Simulation summary

| formula | symmetry | case | functional | result | lab value |
|---|---|---|---|---|---|
| cubic SnZnLi6 | #225 | - | a learned potential, on a structure that the potential relaxed and DFT didn't | volume of the MLFF-optimized structure without DFT optimization 17.63 A^3/atom; E_f (MLIP energy and geometry, not DFT-relaxed) -0.191 eV per atom; energy relative to competing phases from a machine-learning potential, on a geometry optimized with the potential but not with DFT 110 meV atom⁻¹ | - |
| hexagonal RhYB | #194 | - | r²SCAN | ΔEf -0.67 eV per atom | - |
| tetragonal LiScO2 (lithium scandate) | #141 | - | r²SCAN | computed minimum direct energy gap 4.54 eV | - |
| monoclinic C2NCl3 | #11 | - | r2SCAN+D4 | atomic volume 21.6 A^3/atom | - |
| trigonal Cs2TeO3 (cesium tellurite) | #150 | - | r²SCAN | atomic volume 26.6 A^3/atom | - |
| LiZrAlSi2 | P3m1 | - | r²SCAN | mass per unit volume 3.32 g/cm^3; E_hull (compound itself excluded from the hull) 224 meV atom⁻¹; E_coh 4.36 eV per atom; DOS at the Fermi level 0.20 per eV per atom | - |
| tetragonal FeLaPO | #129 | - | PBEsol, quasi-harmonic to first order | average linear thermal expansion coefficient at 300 K (PBEsol) 7.3 ×10⁻⁶ K⁻¹; average linear thermal expansion coefficient from 300 to 1000 K calculated with PBEsol 8.2 ×10⁻⁶ K⁻¹; average Grüneisen parameter at 300 K (PBEsol) 1.06 | - |
| TlAgV2O6 | C2/c | - | GGA-PBE | ΔEf -1.84 eV per atom | - |
| HgPb5 | P-62m | - | r²SCAN | magnetic moment 0.00 μB/atom | - |
| orthorhombic Ni9PtFeMn | #38 | - | GGA-PBEsol | unit-cell parameter a 3.526 angstrom; cell length b 5.007 angstrom; lattice parameter c 15.03 angstrom; mass per unit volume 10.44 g/cm^3; average nearest-neighbor distance 2.456 angstrom | - |
| YSb2O4Cl | P4/mmm | (001) surface | r2SCAN+rVV10 | surface semilocal IP 6.50 eV; surface electron affinity χ from a semilocal functional 5.34 eV | - |
| MnPt6Cu | Fm-3m | - | r²SCAN | mass per unit volume 18.20 g/cm^3; E_coh 5.46 eV per atom | - |
| hexagonal Lu3SeSF5 | #186 | - | r2SCAN+rVV10 | atomic volume 14.2 A^3/atom | - |
| hexagonal SnPdLa | #194 | - | r²SCAN | atomic volume 25.9 A^3/atom | - |
| B2 CuY | - | - | GGA-PBEsol | density of states N(E) averaged over approximately EF ± 0.2 eV 0.583 states/eV per atom; average electron speed at the Fermi level 5.839 10⁵ m/s; Voigt–Reuss–Hill shear modulus 37.83 GPa; VRH Young's modulus 97.62 GPa; elastic modulus C11 123.3 GPa; elastic modulus C12 54.74 GPa | C11 116 GPa, C12 47.7 GPa |
| rhombohedral CsGeF3 | #160 | - | r²SCAN | static εr 10.8 | - |